Calculated properties

sulvanite Cu3NbS4 (P-43m) was studied in DFT (PBEsol), where its average electron effective mass equals 1.20 mₑ. Within DFT (PBEsol), infinite-layer CuO2Sr (P4/mmm) (under uniaxial strain of +1.5% in the [100] direction) is found to have a calculated energy gap of 0.00 eV. Experiment gives CuO2Sr (Cmcm) an optical gap of 1.42 eV (roughly, for light polarised along the Cu–O chains, at 300 K, by optical absorption and photoreflectance, on a single crystal). Within r²SCAN+SOC, AlMn3Ti2 (P4/mmm) is found to have a local orbital moment on Ti for spin quantisation along the c axis of -0.011 Bohr magnetons. La6PdRu2 (C2/m) was studied in DFT (r2SCAN), where its plasma frequency equals 3.36 eV, its root-mean-square Fermi velocity equals 3.84 ×10⁵ m/s, its electrical resistivity times electron MFP equals 17.5 ×10⁻¹⁶ Ω m², its smallest principal plasma frequency equals 2.79 eV, its largest intraband plasma frequency equals 3.77 eV and its ρ × λ (best axis) equals 14.0 ×10⁻¹⁶ Ω m². Within r²SCAN+SOC, Cu2HgSnTeSe3 (Cm) (remark: The undoped crystal's own electrons and holes change the coefficient by 10 μV/K or more up to 10²⁰ per cm³ at 300 K, up to 10²⁰ at 600 K and up to 10²⁰ at 900 K, and the second set's often at heavier doping and lower temperature too. Those values, of which some even have their sign reversed, hang on the overlap, and on giving electrons and holes the same relaxation time. r2SCAN can close a real gap) is found to have an undoped σ/τ along the least conducting axis at room temperature of 2.0 ×10¹⁸ per Ω m s, an undoped σ/τ along the least conducting axis at 600 K of 4.0 ×10¹⁸ per Ω m s and an undoped σ/τ along the least conducting axis at 900 K of 6.8 ×10¹⁸ per Ω m s. Within r²SCAN+rVV10, GeI2Pr2 (P-3m1) (remark: 4f levels left out) is found to have an E_hull of 0.0 meV atom⁻¹, a mass per unit volume of 5.59 g/cm³ and a DFT+SOC formation energy of -1.424 eV/atom. Cr2H6In3KO14 (R-3m) was studied in DFT (r2SCAN), where its vibrational Helmholtz energy A_vib at 50 K equals 124 meV atom⁻¹, its vibrational Helmholtz energy A_vib at 100 K equals 122 meV atom⁻¹, its vibrational Helmholtz energy A_vib at 200 K equals 113 meV atom⁻¹, its vibrational Helmholtz energy A_vib at 298 K equals 97 meV atom⁻¹, its vibrational Helmholtz energy A_vib at 600 K equals 17 meV atom⁻¹ and its vibrational Helmholtz energy A_vib at 1000 K equals -137 meV atom⁻¹. Within DFT (r2SCAN), Nb2Rh3Ir3 (Pmmm) is found to have a minimum Nb–Ir interatomic distance of 2.74 Å, a minimum Rh–Ir interatomic distance of 2.74 Å and a dNN(Rh–Rh) of 2.74 Å. Within r²SCAN with HSE06 band edges, a Ba-on-Sn antisite in Ba4O10Sn3 (I4/mmm) (Wyckoff position 2a (0, 0, 0)) is found to have an E_ZPL (electron capture, initial charge -1) of 1.64 eV, a Franck-Condon shift dFC for capture of an electron by a center of charge -1 of 1.39 eV, an average phonon energy ⟨ħω⟩ for electron trapping at a defect of charge -1 of 44 meV, a lower-bound Huang-Rhys factor for capture of an electron by the defect with charge -1 of 31.8 and a classical electron capture barrier ΔEb (initial charge -1) of 0.01 eV. Within DFT (r2SCAN), NiPt (C2/m) is found to have a mass per unit volume of 16 g/cm³. Within hybrid DFT (HSE06), Cs2CuO6Se2 (C2/m) is found to have a largest sphere-integrated Cu moment magnitude of 0.72 Bohr magnetons. Br3NPu2 (C2/m) was studied in r²SCAN+rVV10, where its total magnetic moment per atom equals 1.67 Bohr magnetons per atom.